With r2SCAN, we obtain for Sr5V3O13 (P63/m) an α_a (300 K) of 13.8 ppm/°C, an axial thermal expansivity (1/b)(db/dT) at 300 K of 13.8 ppm/°C and a c-axis CTE at 300 K of 6.6 ppm/°C. With r2SCAN, we obtain for orthorhombic perovskite LaInO3 an α_a (300 K) of 3.1 ppm/°C, an axial thermal expansivity (1/b)(db/dT) at 300 K of 8.6 ppm/°C and a c-axis CTE at 300 K of 11.6 ppm/°C. Experiment gives it a linear thermal expansion coefficient of 8.4 10⁻⁶/K (polycrystal, 300 to 1100 K, quartz dilatometer). With r2SCAN+rVV10, we obtain for molybdenite (MoS2) (P63/mmc, #194) an α_a (300 K) of 6.1 ppm/°C, an axial thermal expansivity (1/b)(db/dT) at 300 K of 6.1 ppm/°C and a c-axis CTE at 300 K of 9.9 ppm/°C. When it is measured, the linear thermal expansion coefficient is 1.9 10⁻⁶/K (hexagonal, in the basal plane, 300 to 1000 K) and the linear thermal expansion coefficient is 8.65 10⁻⁶/K (hexagonal, along c, 300 to 1000 K).